According to r2SCAN meta-GGA, BaAuSn3 [I4mm] (remark: without LO-TO splitting) has a top optical phonon of 161 cm-1.
According to r2SCAN+rVV10, a-(SiO2)0.883(Al2O3)0.117 (remark: a learned potential made the glass; this method failed its lab check; its conductivities tend to be low) has a Allen-Feldman thermal conductivity (100 K) of 0.449 W/(m K), a Allen-Feldman thermal conductivity (150 K) of 0.631 W/(m K), a Allen-Feldman thermal conductivity (200 K) of 0.759 W/(m K), a Allen-Feldman thermal conductivity (250 K) of 0.853 W/(m K), a Allen-Feldman thermal conductivity (400 K) of 1.02 W/(m K) and a Allen-Feldman thermal conductivity (500 K) of 1.08 W/(m K).
At the HSE06 hybrid DFT level, GaNbSi [Cmcm, no. 63] shows a net moment of 0.00 μB/atom.
According to r2SCAN meta-GGA, Pt4Rh3Ni2 [C2/m, no. 12] has a states at the Fermi level of 1.16 per eV per atom.
At the r2SCAN meta-GGA level, Sr3Sb2Te2S4 [R-3m] shows a shear modulus of 18 GPa and a Young's modulus of 46 GPa.
According to rev-vdW-DF2, IrSi3 [P63mc, no. 186] has a volume of 15.7 Å³/atom. When it is measured, the volume is 13.57 Å³/atom (diffraction).
At the r2SCAN+rVV10 level, ordered BaSe0.75S0.25 [R-3m, no. 166] (at 300 kelvin) shows a lattice thermal conductivity (a) of 5.7 W/(m K), a lattice thermal conductivity (b) of 5.7 W/(m K) and a lattice thermal conductivity (c) of 5.6 W/(m K).
According to r2SCAN meta-GGA, In3La10As3 [P-62m, no. 189] has a states at the Fermi level per eV per atom of its element (La 5d) of 0.76, a states at the Fermi level per eV per atom of its element (La 4f) of 0.078, a states at the Fermi level per eV per atom of its element (In 5s) of 0.015, a states at the Fermi level per eV per atom of its element (In 5p) of 0.80, a states at the Fermi level per eV per atom of its element (As 4s) of 0.014 and a states at the Fermi level per eV per atom of its element (As 4p) of 0.066.
According to r2SCAN meta-GGA, Al2Cu4Sr3 [C2/m, no. 12] has a unscreened plasma energy of free electrons of 3.54 eV, a least unscreened plasma energy over polarisations of 1.82 eV, a lowest plasmon of 3.17 eV, a width of clear window above plasmon of 0.00 eV, a plasmonic quality −ε1/ε2 at 633 nm of 0.94 and a sunlight absorbed by an opaque piece of 34 %.
At the r2SCAN+rVV10 level, amorphous 80TeO2-20Li2O (mol%) (remark: a learned potential made the glass) shows a harmonic heat capacity (500 K) of 0.504 J/(g K) and a harmonic heat capacity (600 K) of 0.519 J/(g K).
According to r2SCAN meta-GGA, SnBaNa2O4 [I-42m, no. 121] has an electron density of states mass of 0.41 m_e, an effective density of conduction states at 300 K of 6.6e+18 per cm³, a distance to the next conduction band of 2.62 eV, a hole mass of 2.7 m_e, a hole density of states mass of 4.1 m_e and an effective density of valence states at 300 K of 2.1e+20 per cm³.
At the r2SCAN meta-GGA level, IrTiGe [P-62c, no. 190] shows a reflectance (450 nm) of 54 %, a reflectance (550 nm) of 52 %, a reflectance (633 nm) of 55 % and a reflectance (650 nm) of 55 %.
At the PET-OMAD-S (machine-learned potential) level, InAuZr [F-43m, no. 216] shows a volume of 22.0 Å³/atom.
At the PET-MAD-S 1.6 (machine-learned potential) level, Si4GeC3 [P-43m, no. 215] (biaxially strained by +1.6% in the (001) plane) shows a lowest optical phonon at the zone centre (negative if imaginary) of 227.0 cm⁻¹.
According to r2SCAN+rVV10, double perovskite MoZnBa2O6 has a bulk modulus of 147 GPa.
At the r2SCAN + SOC level, hole carriers in ordered Hf0.5Zr0.5O2 [Cmmm, no. 65] shows a Seebeck coefficient at 300 K (doping 1e+18 per cm³) of 582 μV/K, a Seebeck coefficient at 300 K (doping 1e+19 per cm³) of 384 μV/K, a Seebeck coefficient at 300 K (doping 1e+20 per cm³) of 195 μV/K and a Seebeck coefficient at 300 K (doping 1e+21 per cm³) of 58 μV/K.
According to HSE06 hybrid DFT, ordered CdSe0.2Te0.8 [I-4m2, no. 119] has an energy of formation of -0.63 eV/atom.
At the r2SCAN meta-GGA level, RhTi6Sb2 [P-62m, no. 189] shows a field gradient Vzz (Rh) of 19.5 ×10²¹ V/m², a field gradient's asymmetry (Rh) of 0.00, a field gradient Vzz (Sb) of 5.98 ×10²¹ V/m², a field gradient's asymmetry (Sb) of 0.00, a quadrupole coupling size (Sb) of 78.5 MHz and a highest NQR line (Sb) of 23.6 MHz.
According to GGA-PBEsol, Ba2Se3(010) [Cmc21, no. 36] (film thickness 8.8 Å) has a surface electron affinity of 3.81 eV.
At the r2SCAN+rVV10 level, SnAlS2 [P3m1, no. 156] shows a colour CIELAB (L*) of 68, a colour CIELAB (a*) of 0.00, a colour CIELAB (b*) of 13 and a colour CIELAB (C*) of 13.
According to r2SCAN meta-GGA, Zn2NbZr3 [Cmmm, no. 65] has a mean interband ε2 from 800 to 2500 nm of 47.
At the r2SCAN+U level, VLiF4 [P2/c, no. 13] shows a calculated least direct gap of 1.87 eV.
According to r2SCAN with HSE06 band edges, an In substitutional on Si (In_{Si}) in alpha-Si3N4 (direct coordinates 0.08 0.51 0, Wyckoff symbol 6c) (remark: further charges may be stable) has a zero phonon line (electron capture at charge 0) of 5.13 eV, a relaxation energy (electron capture at charge 0) of 0.79 eV, a mean phonon energy (electron capture at charge 0) of 85 meV, a lower bound on the Huang Rhys factor (electron capture at charge 0) of 9.2, a classical barrier to nonradiative capture (electron capture at charge 0) of 5.99 eV and an emission peak if radiative (electron capture at charge 0) of 4.34 eV.
At the r2SCAN meta-GGA level, Ba2Pd6AlAs [R-3m] shows a quadrupole coupling size (Al) of 20.0 MHz, a highest NQR line (Al) of 5.99 MHz, a field gradient Vzz (As) of 2.51 ×10²¹ V/m², a field gradient's asymmetry (As) of 0.00, a quadrupole coupling size (As) of 18.9 MHz and a highest NQR line (As) of 9.44 MHz.
According to r2SCAN meta-GGA, MgBiNaS3 [P21/m, no. 11] has an energy of formation of -1.11 eV/atom.
At the r2SCAN meta-GGA level, GaPd2Ca [R-3m, no. 166] shows an absorption of a small sphere in water (400 to 700 nm) of 30 μm²/μm³ and an absorption of a small sphere in water (700 to 1350 nm) of 8.6 μm²/μm³.
At the r2SCAN+U level, CaCr4P4O16 [P1, no. 1] shows a mean field temperature of 73 K, a Curie Weiss temperature of -51 K and a magnon bandwidth of 13 meV.
At the r2SCAN+rVV10 level, GeO2(10-10) [P3121] covered by ZrSi2(001) [Cmcm] shows a shortest distance across of 1.68 Å and an interface dipole of -0.318 eV.
According to the study of a defect (r2SCAN+rVV10, against HSE06's band edges), a Fe substitutional on Ga (Fe_{Ga}) in ordered In0.125Ga0.875Sb [F-43m, no. 216] has a defect's formation energy in mid-gap, under the growth that favours it of 1.21 eV and a defect's formation energy in mid-gap on its cheapest site, under the growth that favours it of 1.21 eV.
According to r2SCAN+rVV10 shifted to the HSE06 gap, BeGdCsTe3 [Cmcm, no. 63] has a calculated onset above band gap of 0.14 eV, an onset of direct absorption at 10 per μm of 2.65 eV, a direct absorption at 589 nm of 0.85 per μm and an efficiency of an ideal solar cell 0.5 μm thick by direct absorption of 18.2 %.
At the r2SCAN meta-GGA level, Nd2As4O9 [P-1, no. 2] shows a rms displacement at 298 K (Nd, a) of 0.079 Å, a rms displacement at 298 K (Nd, b) of 0.073 Å, a rms displacement at 298 K (Nd, c) of 0.106 Å, a rms displacement at 298 K (As, a) of 0.126 Å, a rms displacement at 298 K (As, b) of 0.097 Å and a rms displacement at 298 K (As, c) of 0.097 Å.
According to r2SCAN+rVV10, ZrSnSeS3 [Pmn21] has a highest phonon frequency of 342 cm-1, a highest longitudinal phonon frequency at gamma of 341 cm-1, a mean phonon frequency of 184 cm-1, a Debye temperature of the mean phonon frequency of 354 K, a widest phonon gap of 0 cm-1 and a zero point energy of 34.3 meV/atom.